Within r2SCAN+U, VCrO3 (R3c) is found to have a computed Eg^dir of 1.56 eV.
TlLiCsAsO4 (Cmc2_1) was studied in r2SCAN+rVV10, where its computed Eg^dir equals 4.42 eV.
RuBa3ON4 (I4/mcm) was studied in HSE06 hybrid DFT, where its computed Eg^dir equals 1.79 eV.
Within HSE06 hybrid DFT, Sn2TlCsSe6 (P1) is found to have a computed Eg^dir of 1.94 eV.
PdCoLaBaO6 (R-3) was studied in r2SCAN+U, where its computed Eg^dir equals 1.08 eV.
Within r2SCAN meta-GGA, HgCo(SeCN)4 (I-4) is found to have a computed Eg^dir of 1.92 eV.
LiCl (P63mc) was studied in r2SCAN meta-GGA, where its computed Eg^dir equals 6.69 eV. When LiCl (Fm-3m) is measured, the band gap is 9.4 eV.
ZrScLiO4 (P2/c) was studied in HSE06 hybrid DFT, where its computed Eg^dir equals 5.78 eV.
Within HSE06 hybrid DFT, UHg3O6 (R-3) is found to have a computed Eg^dir of 3.02 eV.
Within r2SCAN meta-GGA, FeMnCs2H6 (I4/mmm) is found to have a computed Eg^dir of 0.95 eV.
Within HSE06 hybrid DFT, ScErCl6 (R-3) (remark: 4f levels left out) is found to have a computed Eg^dir of 5.22 eV.
Within HSE06 hybrid DFT, lithium permanganate (Cmcm) is found to have a computed Eg^dir of 2.70 eV.